First-principles data

Ni2In3 in P-3m1 by r²SCAN -> zero point swelling 0.45 % of volume, volume at 300 K 17.84 Å³/atom, density at 300 K 8.60 g/cm³, static bulk modulus 109 GPa, bulk modulus at 0 K 107 GPa, bulk modulus at 300 K 102 GPa [lab value: volume 17.65 Å³/atom (diffraction)]